formula & symmetry & system & method & remark & result & experimental value \\
\hline
HfPd$_{6}$Sn & Fm$\bar{3}$m & - & DFT-r2SCAN & - & bulk modulus B 184 GPa & - \\
Br$_{6}$CrKRb$_{2}$ & P2$_{1}$/c & - & r2SCAN+U+rVV10 & - & onset of opposite-spin states below the top of the valence band 0.00 eV; onset of opposite-spin states above the bottom of the conduction band 1.56 eV & - \\
amorphous GeSbTeSe (atomic ratio Ge:Sb:Te:Se = 35:14:22:29) & - & - & r2SCAN+rVV10 & a learned potential made the glass & density d 5.29 g/cm3 & - \\
BeF$_{6}$GdRb & P2$_{1}$/m & - & DFT-r2SCAN & - & F 2p PDOS per atom integrated over occupied states 5.6; occupied F 2p band centre relative to the VBM -1.53 eV & - \\
AlGaSSe & - & 2D form, 180°-twisted bilayer, Se-on-S stacking & HSE06+D3 & - & calculated minimum direct band gap 2.941 eV; binding energy per unit area between the two layers 0.137 J m⁻² & - \\
Cr3Pt5 & P4/mmm & - & PBEsol+DMFT & - & maximum long-time d-shell magnetic moment in the paramagnetic phase 3.383 Bohr magnetons; highest instantaneous on-site magnetic moment of the d electrons 3.653 Bohr magnetons & - \\
Hg$_{5}$MgS$_{2}$Te$_{4}$ & P3m1 & - & MACE-MPA-0 (machine-learned potential) & - & lowest q = 0 optical phonon frequency ν$_{opt}$ (minus sign if imaginary) 15.01 cm^-1 & - \\
InN & F$\bar{4}$3m & - & r2SCAN, Reuss's bound at 300 K & - & bulk modulus in the Reuss approximation at room temperature from the r2SCAN meta-GGA 136.0 GPa & InN (P63mc): bulk modulus = 126 GPa (powder) \\
LaPd9Bi2 & P4/mmm & - & DFT-r2SCAN & - & width of the photon-energy range with hyperbolic dispersion 0.00 eV; average interband contribution to Im(ε) in the 800–2500 nm range 39 & - \\
Bi3InS6 & R3m & electrons & r2SCAN+SOC & The undoped crystal's own electrons and holes change the coefficient by 10 μV/K or more up to 10¹⁹ per cm³ at 900 K, and the second set's often at heavier doping and lower temperature too. Those values hang on the gap, and on giving electrons and holes the same relaxation time. r2SCAN usually makes a gap too narrow. HSE06 gives these bands a gap of 0.81 eV & 300 K Seebeck coefficient when doped to 1e+18 carriers per cubic centimeter -379 μV/K; 300 K Seebeck coefficient when doped to 1e+19 carriers per cubic centimeter -186 μV/K; 300 K Seebeck coefficient when doped to 1e+20 carriers per cubic centimeter -36 μV/K & - \\
AuSeO3 & P-1 & electrons & HSE06+SOC & - & peak thermoelectric power factor per relaxation time at room temperature 12 ×10¹⁰ W/(m K² s); peak thermoelectric power factor per relaxation time at 600 K 18 ×10¹⁰ W/(m K² s); peak thermoelectric power factor per relaxation time at 900 K 16 ×10¹⁰ W/(m K² s) & - \\
MoSi & P-6m2 & (10-11) surface & DFT-r2SCAN & - & surface energy 2.57 J m⁻² & - \\
HoPt$_{2}$Si$_{2}$ & P4/nmm & - & DFT-r2SCAN & - & elastic shear modulus 33.6 GPa; tensile modulus 94.6 GPa; Poisson coefficient 0.41; ρ$_{calc}$ 11.9 g/cm3; bulk modulus B 168 GPa; elastic anisotropy (universal index) 7.5 & - \\
Br$_{6}$In$_{2}$RbTl$_{3}$ & C2/m & - & r2SCAN+rVV10 & - & density of states effective mass for electrons 0.56 m_0; conduction-band effective DOS at room temperature 1.1e+19 per cm³; spacing of the two lowest CBs 0.68 eV; hole effective mass m$_{h}$* 0.63 m_0; DOS effective mass m*$_{DOS}$ (holes) 1.1 m_0; valence band effective density of states N$_{v}$ at room temperature 3e+19 per cm³ & - \\
ZnC6H2O4N2·2H2O & P-1 & - & r2SCAN+rVV10 & - & N quadrupolar coupling magnitude 4.06 MHz; frequency of the uppermost N NQR line 3.48 MHz & - \\
IrRbS$_{2}$ & R$\bar{3}$m & - & optB88-vdW & - & hole conductivity effective mass (directional harmonic mean) 0.872 m_0; Hill shear modulus 43.06 GPa; VRH Young's modulus 108.5 GPa; second-order elastic constant C$_{11}$ 168.1 GPa; second-order elastic constant C$_{12}$ 48.02 GPa & - \\
MgTi2FeIr2Ga2 & P-4m2 & - & r2SCAN+SOC & - & magnetocrystalline anisotropy constant 0.59 MJ/m³; anisotropy energy E$_{ani}$ 0.42 meV per magnetic atom & - \\
Al$_{5}$Mn$_{6}$V & Immm & - & DFT-r2SCAN & - & 44 component of the elastic stiffness tensor in Voigt notation 111 GPa; 55 component of the elastic stiffness tensor in Voigt notation 17.5 GPa; 66 component of the elastic stiffness tensor in Voigt notation 116 GPa & - \\
cubic Sc2O3 & Ia-3 & F on O's site next to F on O's site & DFT-HSE06 & - & (0/2+) thermodynamic transition level above the valence band edge 5.01 eV; (0/2+) thermodynamic transition level below the conduction band edge 0.69 eV; (−/0) thermodynamic transition level above the valence band edge 5.39 eV; (−/0) thermodynamic transition level below the conduction band edge 0.30 eV; (2−/−) thermodynamic transition level above the valence band edge 5.64 eV; (2−/−) thermodynamic transition level below the conduction band edge 0.05 eV & - \\
F$_{4}$GeZn & P2$_{1}$ & - & DFT-r2SCAN & - & cell volume per atom 14.0 Å3/atom & - \\
IrSiZr & Pnma & - & DFT-r2SCAN & - & average interband contribution to Im(ε) in the 800–2500 nm range 18 & - \\
orthorhombic Zn$_{2}$SnO$_{4}$ (010) [spinel (110)] on a monoclinic As$_{2}$Se$_{3}$ (010) substrate & - & - & r2SCAN+rVV10 with HSE06 band edges & - & E$_{v}$(film) - E$_{v}$(substrate) -1.62 eV; E$_{c}$(film) - E$_{c}$(substrate) -0.77 eV & - \\
MnFeSn4 & I4/mcm & - & DFT-r2SCAN & - & 11 component of the elastic stiffness tensor in Voigt notation 143 GPa; 12 component of the elastic stiffness tensor in Voigt notation 19.7 GPa; 13 component of the elastic stiffness tensor in Voigt notation 32.5 GPa; 33 component of the elastic stiffness tensor in Voigt notation 168 GPa; 44 component of the elastic stiffness tensor in Voigt notation 32.9 GPa; 66 component of the elastic stiffness tensor in Voigt notation 54.2 GPa & - \\
Mg$_{2}$Pt$_{9}$Ru & P4/mmm & - & DFT-r2SCAN & - & Ru 4d PDOS per atom integrated over occupied states 7.1; occupied Ru 4d band centre relative to E$_{F}$ -3.10 eV; Pt 5d PDOS per atom integrated over occupied states 9.0; occupied Pt 5d band centre relative to E$_{F}$ -3.47 eV & - \\
Cu$_{4}$Ir$_{5}$Ni & P3m1 & - & optB86b-vdW & - & calculated band gap E$_{g}$ 0.00 eV & - \\
K2Au2ThTe4 & C2/m & - & r2SCAN+rVV10 & - & average net Bader charge per K atom 0.80 e; average net Bader charge per Au atom -0.39 e; average net Bader charge per Th atom 2.05 e; average net Bader charge per Te atom -0.72 e & - \\
AuFPbSe & P4/nmm & - & DFT-r2SCAN & - & E$_{form}$ -1.04 eV per atom & - \\
Hf2PdCu3Al2 & P3m1 & - & DFT-r2SCAN & - & E$_{form}$ -0.47 eV per atom & - \\
B1 NdTe (100)/tetragonal KN$_{3}$ (001) contact & - & - & r2SCAN+rVV10 with HSE06 band edges & this method failed a lab check: a barrier's change between two metals on one substrate; 4f levels left out & electron barrier height 1.81 eV; hole barrier height 3.71 eV & - \\
Zr3Ni4Si2 & P-62m & - & DFT-r2SCAN & - & λ at the reflectance dip 460 nm; minimum reflectance of the dip 45 % & - \\
ThCr2Si2-type BaCo2As2 & I4/mmm & double counting: fixed, bands: r2scan, kelvin: 600 & r2SCAN+DMFT at 600 K with a fixed double counting, paramagnetic & - & calculated paramagnetic-phase band gap from dynamical mean-field theory 0.0 eV & BaCo2As2 (I4/mmm): band gap = 0 eV (a metal, no gap) \\
Al$_{2}$Se$_{4}$Sn & I4/m & - & r2SCAN+rVV10 & - & distance to the convex hull 97 meV atom⁻¹; cohesive energy of the solid 3.87 eV per atom; ρ$_{calc}$ 4.41 g/cm3; heat of formation with spin-orbit effects included -0.752 eV per atom & - \\